DFT results

Crystal & Symmetry & Case & Functional & Volume per atom [Å³/atom] & measured \\
\hline
BaAg$_2$As$_2$ & I4/mmm & - & r2SCAN & 23.6 & volume = 23.02 Å³/atom (295 K, diffraction) \\
La$_2$Ta$_2$O$_7$Br$_2$ & C2/m & - & r2SCAN & 17.0 & - \\
SrHOI & P63mc & - & r2SCAN+D3(BJ) & 22.4 & - \\
NbWPtCu & Pmm2 & at 16 GPa & PBEsol & 14.0 & - \\